Computed values

AFQMC on cohesion (with the RPA's size correction) run on ordered MgTe₀.₇₅S₀.₂₅ (Pmm2) finished: cohesive energy by AFQMC = 3.27 eV per atom, share of the cohesive energy that comes from correlation = 31 %
HSE06 run on BiLuS₃ (Pnma) finished: formation energy = -1.3 eV/atom
r²SCAN run on ThCu2Sn2 (P4/nmm) finished: states at Fermi level with spin-orbit coupling = 0.22 per eV per atom
HSE06 + SOC run on In0.0625Al0.9375N/Al0.8125Ga0.1875N on GaN(0001) (remark: this method failed a lab check: barrier for holes) finished: hole barrier from the first layer into the second = -0.052 eV
r²SCAN run on Ba₂Li₂O₆U (R3̄m) finished: field gradient Vzz (Li) = 0.47 ×10²¹ V/m², field gradient's asymmetry (Li) = 0.00, quadrupole coupling size (Li) = 0.455 MHz, highest NQR line (Li) = 0.227 MHz, field gradient Vzz (Ba) = 5.58 ×10²¹ V/m², field gradient's asymmetry (Ba) = 0.00
r²SCAN run on Mg₂O₆SnTi (R3) finished: mean on site force constant (Mg) = 173 N/m, mean on site force constant (Ti) = 351 N/m, mean on site force constant (Sn) = 429 N/m, mean on site force constant (O) = 216 N/m
r2SCAN+rVV10 run on GeO₂(100) (P4₂/mnm)/Si₃N₄(112̄0) (P6₃/m) finished: work of separation = 1.91 J/m², shortest distance across = 1.61 Å, interface dipole = -0.58 eV
r2SCAN+D3(BJ) run on Te₅Zr (Cmcm), +1.5% uniaxial strain along [001] finished: lattice constant a = 4.000 Å, lattice constant b = 14.73 Å, lattice constant c = 13.88 Å, density = 5.922 g/cm³, mean distance to the nearest neighbour = 2.883 Å, shortest distance from Zr to its first shell of neighbours = 2.961 Å; vs measured: Te5Zr (Cmcm): a = 3.96, b = 14.5, c = 13.78 Å (powder X-ray diffraction, on the paper's own axes); unstrained Te5Zr (Cmcm): density = 6.102 g/cm³ (X-ray lattice constants)